Calculated properties

YB2C [#51] by PBEsol, at 300 K with vibrations => V(300 K) from PBEsol including phonons 11.05 A^3/atom
WMo2 [#69], (010) surface plane, d_slab = 6.7 Å by CHGNet 0.3.0 (machine-learned potential) => surface energy per unit area 2.07 J m-2
ordered Sn0.25Si0.75 [#115], under biaxial strain of +0.75% in the (001) plane by DFT-r2SCAN => calculated energy band gap 0.48 eV
RuOCl2 [#71] by rev-vdW-DF2 => atomic volume 18.3 A^3/atom
antiperovskite Sc3InC [#221] by PET-OMat-S (machine-learned potential) => lowest zone-center optical phonon frequency (negative if imaginary) 132.8 cm⁻¹
portlandite (CaH2O2) by PBE+D3(BJ) => a 3.588 angstrom, c 4.757 angstrom, density ρ 2.320 g cm⁻³, mean nearest-neighbour distance 1.252 angstrom; vs experiment: a = 3.593 Å (portlandite, cadmium iodide type), density 2.2 g/cm³ (hexagonal)
CaPd3 [#221] by DFT-r2SCAN => energy relative to the most stable decomposition products 49 meV per atom, density of states at the Fermi energy 0.72 per eV per atom
KNaTe [#129] by DFT-PBEsol => ε∞ (isotropic average) 4.375, direction-averaged n(0) 2.092
Nb2CAs MAX phase by DFT (LDA) => electronic density of states near the Fermi level (within about 0.2 eV) 0.362 states/eV per atom
CuS [#166] by r²SCAN+rVV10 => atomic volume 17.0 A^3/atom; vs experiment: CuS (P63/mmc): volume 17.04 Å³/atom (diffraction)
Pd5Ag2ZnSn2 [#166] by DFT-r2SCAN => density ρ 10.70 g cm⁻³, energy relative to the most stable decomposition products 49 meV per atom, E_coh 3.81 eV/atom, density of states at the Fermi energy 0.33 per eV per atom
RbFe2Se3 [Cmcm] by r²SCAN+rVV10 => density ρ 4.64 g cm⁻³, energy relative to the most stable decomposition products -37 meV per atom, E_coh 3.92 eV/atom
Bi2O2(SeO3) [#36] by DFT-r2SCAN => density ρ 7.76 g cm⁻³, energy relative to the most stable decomposition products 30 meV per atom, E_coh 3.81 eV/atom
Fr2NaAsI6 [#225] by DD-RSH-CAM with spin-orbit coupling => calculated energy band gap 2.89 eV
TlIn2AlF6 [#139] by DFT-r2SCAN => density ρ 5.46 g cm⁻³, energy relative to the most stable decomposition products 124 meV per atom, E_coh 4.16 eV/atom
Ca2N [#166], under biaxial strain of -1.5% in the (0001) plane by PBE+D3(BJ) => electronic density of states near the Fermi level (within about 0.2 eV) 0.286 states/eV per atom, average Fermi velocity 4.744 10⁵ m/s
TaW2Mo [F-43m] by PBE+SOC => atomic volume 16.4 A^3/atom
Fe2Si [#63] by DFT-r2SCAN => density ρ 6.71 g cm⁻³, E_coh 4.80 eV/atom, density of states at the Fermi energy 0.63 per eV per atom; vs experiment: Fe2Si (phase not stated): density 7 g/cm³
CoVS4 [#65] by DFT (LDA) => ΔHf -0.68 eV/atom
Ba2NH [R-3m], +0.5% biaxial strain in the (0001) plane by DFT-PBEsol => calculated minimum direct band gap 1.270 eV
orthorhombic CrAs, (010) surface plane, d_slab = 7.2 Å by DFT-PBE => work function φ 4.75 eV
A15 Nb3Sn [Pm-3n] by DFT-r2SCAN (remark: the magnetic order is undecided) => total magnetic moment per atom 0.13 μB per atom
BaBi2O4 [#194] by r²SCANh => calculated energy band gap 3.38 eV
AgAuBr3Cl [Cc] by r²SCAN+rVV10 => density ρ 5.95 g cm⁻³, energy relative to the most stable decomposition products 6 meV per atom, E_coh 2.48 eV/atom
CaGe2As2S2 [P-3m1] by r²SCAN+rVV10 => ΔHf -0.77 eV/atom
KLaSiSe4 [#4], start: r²SCAN by G0W0 from r²SCAN => minimum direct gap from r²SCAN-based G₀W₀ 3.76 eV, energy difference between the lowest direct and fundamental quasiparticle gaps (G₀W₀, r²SCAN starting point) 0.10 eV
TaC gate on 2.5 nm HfO2 with a 0.5 nm SiO2 interfacial layer and 3 C in the oxygen plane by VASP (PBE) => Vth 0.321 V, common logarithm of the gate leakage current per unit area -6.03 A/cm², Qch/q 5.95 10¹²/cm², effective work function 4.53 eV
Cu2ZnHfTe4 [P-42m] by DFT-r2SCAN => atomic volume 28.1 A^3/atom
YCo4B4 [P42/nmc] by DFT-PBE => bulk modulus B0 232 GPa
ZnBeBr4 [#23] by r²SCAN+rVV10 => effective mass of electrons 0.45 m_e
CrReO4 [#12] by r²SCAN+U => atomic volume 10.3 A^3/atom; vs experiment: volume 10.23 Å³/atom (diffraction)
Ba2Pt4CuSn [#121] by DFT-r2SCAN => total magnetic moment per atom 0.00 μB per atom